{"compound": "Zr3Pd2Ni2Bi2Sb2", "space_group": "Pm", "method": "PBEsol+DMFT", "Sommerfeld coefficient γ [mJ/(mol K²)]": 12.42}
{"compound": "NiTaF6", "space_group": "Fm-3m", "method": "PBEsol+DMFT", "Sommerfeld coefficient γ [mJ/(mol K²)]": 84.48}
{"compound": "TiCo2Pt", "space_group": "P4/mmm", "system": "-2.25% biaxial strain parallel to (001), zero out-of-plane strain", "method": "PBEsol+DMFT", "Sommerfeld coefficient γ [mJ/(mol K²)]": 13.992}
{"compound": "MoAlSb", "space_group": "I4mm", "method": "PBEsol+DMFT", "Sommerfeld coefficient γ [mJ/(mol K²)]": 0.942}
{"compound": "Mo6Co", "space_group": "R-3m", "system": "at 1.5 GPa", "method": "PBEsol+DMFT", "Sommerfeld coefficient γ [mJ/(mol K²)]": 58.065}
{"compound": "Ta3TiMn8In4", "space_group": "Pm-3m", "method": "PBEsol+DMFT", "Sommerfeld coefficient γ [mJ/(mol K²)]": 184.3}
{"compound": "Nb2WHfO8", "space_group": "Cmmm", "method": "PBEsol+DMFT", "Sommerfeld coefficient γ [mJ/(mol K²)]": 23.57}
{"compound": "Ir10CoNi", "space_group": "I4/mmm", "method": "PBEsol+DMFT", "Sommerfeld coefficient γ [mJ/(mol K²)]": 50.57}
{"compound": "Sc4TiIr5", "space_group": "P4/mmm", "method": "PBEsol+DMFT", "Sommerfeld coefficient γ [mJ/(mol K²)]": 9.78}
{"compound": "RuC2", "space_group": "Pmmn", "method": "PBEsol+DMFT", "Sommerfeld coefficient γ [mJ/(mol K²)]": 5.985}
{"compound": "InNiSb", "space_group": "F-43m", "method": "PBEsol+DMFT", "Sommerfeld coefficient γ [mJ/(mol K²)]": 3.009}
{"compound": "ErTiSi", "space_group": "P4/nmm", "method": "PBEsol+DMFT", "Sommerfeld coefficient γ [mJ/(mol K²)]": 8.010}
{"compound": "Ti2CrIr2CuGa2", "space_group": "Fmm2", "method": "PBEsol+DMFT", "Sommerfeld coefficient γ [mJ/(mol K²)]": 34.696}
{"compound": "NiPt", "space_group": "R-3m", "system": "ε_biax = +0.75% in the (10-10) plane", "lab value": "unstrained Pt0.5Ni0.5 (alloy, disordered fcc, Fm-3m): Sommerfeld coefficient = 12.81 mJ/(mol K²) (polycrystal, disordered, low-temperature specific heat)", "method": "PBEsol+DMFT", "Sommerfeld coefficient γ [mJ/(mol K²)]": 24.42}
{"compound": "WMo2Co2", "space_group": "I4mm", "system": "(110) surface, 4.4 Å film", "method": "PBEsol+DMFT", "Sommerfeld coefficient γ [mJ/(mol K²)]": 13.970}
{"compound": "RhLi7", "space_group": "Fm-3m", "method": "PBEsol+DMFT", "Sommerfeld coefficient γ [mJ/(mol K²)]": 7.432}
{"compound": "MgNi2Sb", "space_group": "Fm-3m", "method": "PBEsol+DMFT", "Sommerfeld coefficient γ [mJ/(mol K²)]": 4.524}
{"compound": "YNiAs", "space_group": "P63mc", "system": "on the lattice of YPdAs", "method": "PBEsol+DMFT", "Sommerfeld coefficient γ [mJ/(mol K²)]": 1.683}
{"compound": "Ni3In", "space_group": "P63/mmc", "lab value": "Sommerfeld coefficient = 51.6 mJ/(mol K²) (with the phonons' share taken from Ni₃Sn, at a low temperature, from the heat capacity, on a sintered polycrystal)", "method": "PBEsol+DMFT", "Sommerfeld coefficient γ [mJ/(mol K²)]": 28.444}
{"compound": "V4AlC2P (11-20)", "space_group": "P-6m2", "system": "4.4 Å thick", "method": "PBEsol+DMFT", "Sommerfeld coefficient γ [mJ/(mol K²)]": 18.136}
{"compound": "CaNiPd3Ga6", "space_group": "P-6m2", "method": "PBEsol+DMFT", "Sommerfeld coefficient γ [mJ/(mol K²)]": 8.71}
{"compound": "Sc2TiIn", "space_group": "P4/mmm", "method": "PBEsol+DMFT", "Sommerfeld coefficient γ [mJ/(mol K²)]": 13.888}
{"compound": "Co3Cu", "space_group": "I4/mmm", "method": "PBEsol+DMFT", "Sommerfeld coefficient γ [mJ/(mol K²)]": 100.72}
{"compound": "CrNi3", "space_group": "Pmmm", "method": "PBEsol+DMFT", "Sommerfeld coefficient γ [mJ/(mol K²)]": 25.336}
{"compound": "IrNi3Se8", "space_group": "P-3m1", "system": "2D slab, N = 2 layers", "method": "PBEsol+DMFT", "Sommerfeld coefficient γ [mJ/(mol K²)]": 18.83}
{"compound": "BaSrPt2Ni2", "space_group": "Imm2", "method": "PBEsol+DMFT", "Sommerfeld coefficient γ [mJ/(mol K²)]": 16.602}
{"compound": "HfTiRhAu3", "space_group": "P4mm", "system": "superlattice with a 1 + 1 repeat", "method": "PBEsol+DMFT", "Sommerfeld coefficient γ [mJ/(mol K²)]": 12.360}
{"compound": "VSn2PtS8", "space_group": "P-3m1", "system": "keeping the VSn2PtSe8 lattice", "method": "PBEsol+DMFT", "Sommerfeld coefficient γ [mJ/(mol K²)]": 65.08}
{"compound": "Nb2MnIn", "space_group": "P4/mmm", "system": "ε_biax = -1% in the (001) plane", "method": "PBEsol+DMFT", "Sommerfeld coefficient γ [mJ/(mol K²)]": 10.088}
{"compound": "MnReAl10", "space_group": "Imm2", "method": "PBEsol+DMFT", "Sommerfeld coefficient γ [mJ/(mol K²)]": 7.28}
{"compound": "Pd2Te3", "space_group": "R-3m", "method": "PBEsol+DMFT", "Sommerfeld coefficient γ [mJ/(mol K²)]": 6.440}
{"compound": "V4GeSiN2", "space_group": "P-6m2", "method": "PBEsol+DMFT", "Sommerfeld coefficient γ [mJ/(mol K²)]": 25.168}